Simulation summary

With r²SCAN+rVV10, we obtain for Sr2PdZn [R3m] a volume of 32.7 Å^3/atom.
Calculations on Pd3InSnBi [R3] with r2SCAN yield a volume of 20.8 Å^3/atom.
Calculations on CsAuAmSe3 [Cmcm] with r²SCAN+rVV10 yield a volume of 29.7 Å^3/atom.
With r2SCAN, we obtain for ZnBe31O32 [P-4m2] a volume of 7.0 Å^3/atom.
Calculations on TaN2 [C2/m] with r2SCAN yield a volume of 14.7 Å^3/atom.
Calculations on C11b molybdenum digermanide with r²SCAN+SOC yield a volume of 15.0 Å^3/atom. As measured, MoGe2 (Pnma) has a volume of 15.65 Å³/atom (diffraction).
With LDA, we obtain for yttrium diselenide (YSe2) [P4/nmm] a volume of 21.5 Å^3/atom.
With r2SCAN, we obtain for Co3Pt4Cu [P4/mmm] a volume of 13.4 Å^3/atom.